Computed values

* GeSiB2As4O13 [P1]: HSE06 high-frequency dielectric constant ε∞ 2.31, min. optical phonon freq. (Γ point) 27 1/cm, maximum zone-center phonon frequency with LO-TO splitting 1445 1/cm
* akimotoite (magnesium metasilicate): HSE06 high-frequency dielectric constant ε∞ 2.97, n 1.72, Δn 0.028, R (below Eg) 0.071, αe 4.15 Å³ per formula unit [expt.: MgSiO3 (Pbca): electronic permittivity = 2.76 (along a, 60 K, polarised infrared reflectance); MgSiO3 (clinoenstatite): refractive index = 1.66 (at 589 nm, single listed index); MgSiO3 (enstatite, Pbca): size of the birefringence = 0.009 (single crystal, at 589 nm, natural mineral, gamma minus alpha)]
* CrSnSbO6 [P42nm]: HSE06 high-frequency dielectric constant ε∞ 4.20, n 2.05, Δn 0.129, R (below Eg) 0.118, αe 12.5 Å³ per formula unit
* LaMnGeO5 [P-1]: r²SCAN+U and HSE06 high-frequency dielectric constant ε∞ 4.10, phonon contribution to the static permittivity 9.71, n 2.02, Δn 0.184, R (below Eg) 0.115, αe 12.4 Å³ per formula unit
* Gd3Si2O6Cl5 [C2/m]: HSE06 high-frequency dielectric constant ε∞ 2.97, n 1.72, Δn 0.050, R (below Eg) 0.070, αe 30.3 Å³ per formula unit
* Al4Cr2O9 [P-3c1]: r²SCAN+U and HSE06 high-frequency dielectric constant ε∞ 3.72, phonon contribution to the static permittivity 6.42, n 1.93, Δn 0.005, R (below Eg) 0.101, αe 15.2 Å³ per formula unit
* Y2ZnMnO6 [P21/c]: r²SCAN+U and HSE06 high-frequency dielectric constant ε∞ 4.95, phonon contribution to the static permittivity 14.3, n 2.23, Δn 0.052, R (below Eg) 0.144, αe 14.9 Å³ per formula unit
* NaFe(SO4)F [C2/c]: r²SCAN+U and HSE06 (remark: has imaginary modes) high-frequency dielectric constant ε∞ 2.48, n 1.57, Δn 0.032, R (below Eg) 0.050, αe 7.54 Å³ per formula unit, ωLO,max 1193 1/cm
* Li2PdP2O7 [Imma]: HSE06 high-frequency dielectric constant ε∞ 2.71, n 1.65, Δn 0.032, R (below Eg) 0.060, αe 12.9 Å³ per formula unit
* MnMoTeO6 [P21212]: r²SCAN+U+rVV10 and HSE06 high-frequency dielectric constant ε∞ 4.33, phonon contribution to the static permittivity 12.8, n 2.08, Δn 0.235, R (below Eg) 0.123, αe 15.1 Å³ per formula unit
* Mg2Sn2AsP3 [C2]: HSE06 high-frequency dielectric constant ε∞ 8.12, n 2.85, Δn 0.095, R (below Eg) 0.231, αe 34.1 Å³ per formula unit
* distrontium diborate [P-1]: HSE06 high-frequency dielectric constant ε∞ 2.60, n 1.61, Δn 0.085, R (below Eg) 0.055, αe 10.5 Å³ per formula unit
* Ba2CoRuO6 [C2/m]: HSE06 high-frequency dielectric constant ε∞ 5.95, n 2.44, Δn 0.410, R (below Eg) 0.175, αe 19.8 Å³ per formula unit
* B1 strontium monotelluride: r²SCAN and r²SCAN+rVV10 high-frequency dielectric constant ε∞ 5.37, phonon contribution to the static permittivity 4.80, n 2.32, Δn 0.000, R (below Eg) 0.158, αe 10.5 Å³ per formula unit [expt.: refractive index = 2.367 (at 656 nm)]
* Ba2CaCo2O6 [R-3m]: HSE06 high-frequency dielectric constant ε∞ 3.79, n 1.95, Δn 0.236, R (below Eg) 0.103, αe 21.1 Å³ per formula unit
* C5H10ErNO8 [P21]: r²SCAN and r²SCAN+rVV10 high-frequency dielectric constant ε∞ 2.62, phonon contribution to the static permittivity 3.55, n 1.62, Δn 0.038, R (below Eg) 0.056, αe 18.4 Å³ per formula unit